Simulation summary

Compound  Symmetry  System  observed  Functional  Remark  Result
Sr4N2Se  Cmcm  on the lattice of Ca4N2Se  -  r²SCAN  -  computed band gap 0.92 eV
O12P4Sb  P21  -  -  r²SCAN  -  computed band gap 0.49 eV
BiC3Pd5  C2/c  -  -  r²SCAN  -  density 9.00 g/cm³; energy above competing phases 88 meV/atom; cohesive energy 5.11 eV/atom; states at Fermi level 0.61 per eV per atom
ZnCN2 (zinc cyanamide)  I-42d  Cr atom occupying a Zn lattice site  -  r2SCAN with HSE06 band edges  -  transition level above valence band (+2/+1) 0.33 eV; transition level below conduction band (+2/+1) 4.57 eV; transition level above valence band (+1/0) 2.07 eV; transition level below conduction band (+1/0) 2.83 eV; transition level above valence band (0/-1) 3.76 eV; transition level below conduction band (0/-1) 1.14 eV
AgGeInTe4  I-4  temperature: 300  -  r²SCAN  -  lattice thermal conductivity along c at 300 K by the Boltzmann equation in r2SCAN 2.22 W/(m K)
Mn2SeTe2  P63/mmc  -  -  r2SCAN+rVV10  -  largest atomic moment 4.10 μB; lead of parallel spins over the best other order 38 meV per magnetic atom
Cu3Au4Al2  C2/m  -  -  r²SCAN  -  states at Fermi level with spin-orbit coupling 0.28 per eV per atom
NaHf2VF11  C2/m  -  -  r2SCAN+U  -  largest spin moment within a sphere 2.28 μB
NiPd5Sc6  Immm  -  -  r²SCAN  -  bulk modulus 120 GPa
GeSe3  Cc  -  -  r2SCAN+rVV10  -  magnetic moment 0.00 μB/atom
P2TaV  P-3m1  on the lattice of VWP2  -  PBEsol  -  lowest optical phonon at the zone centre (negative if imaginary) 217.8 cm⁻¹; resistivity from phonons at 300 K (in the basal plane) 24.60 μΩ cm; resistivity from phonons at 300 K (along c) 24.00 μΩ cm; electron-phonon coupling constant λ 0.267; electrons' mean free path at 300 K 7.267 nm
CuS2Y  Pnma  (001) face, terminated by Cu over a half-occupied layer of S and 2 Y, from the bulk band edges  -  HSE06  -  surface electron affinity 3.45 eV
Pd6PtZn2  P42/mnm  -  -  r²SCAN  -  site moments (Pt) 0.10 μB
2H-tungsten disulphide  -  +2% uniaxial strain along [1-100]  unstrained WS2 (P63/mmc): volume = 17.68 Å³/atom (diffraction)  r2SCAN+D3(BJ)  -  volume 18.2 Å³/atom
CaLaNO  P4/mmm  -  -  r2SCAN shifted to the HSE06 gap  -  refractive index at long wavelengths 2.35; electronic permittivity 5.53; refractive index at 589 nm 2.47; birefringence at long wavelengths 0.149; birefringence at 589 nm 0.338; onset of direct absorption at 1 per μm 1.45 eV
AgYZn4  P6/mmm  -  -  HISS  without LO-TO splitting  highest zone-center phonon 196 cm-1
HgZn3Se2Te2  Pm  -  -  r²SCAN  -  volume 27.2 Å³/atom
Ga2In3P4Sb  R3m  (11-20) face, 4.1 Å film  -  PBEsol  -  computed smallest direct gap 1.712 eV
Ba8Mn8O23  Amm2  -  -  r2SCAN+U  -  volume 13.7 Å³/atom
AlMg2Sc  Pmmm  -  -  r²SCAN  -  formation energy -0.20 eV/atom
CaCu2In2  C2/m  -  -  r²SCAN  -  states at the Fermi level 0.46 per eV per atom
LiN3 (lithium azide)  C2/m  -  -  r²SCAN  -  electron effective mass 1.40 m_e
BrI2OTa  C2/m  -  -  r2SCAN+rVV10  -  nearest neighbours (Ta–O) 1.93 Å; nearest neighbours (Ta–Br) 2.44 Å; nearest neighbours (Ta–I) 2.66 Å
YMgAu  P-62m  -  -  r²SCAN  metallic, and in good metals electrons carry most of the heat  bulk over shear modulus 3.04; longitudinal sound speed 3.81 km/s; transverse sound speed 1.82 km/s; mean sound speed 2.05 km/s; Debye temperature 216 K; minimum lattice thermal conductivity 0.52 W/(m K)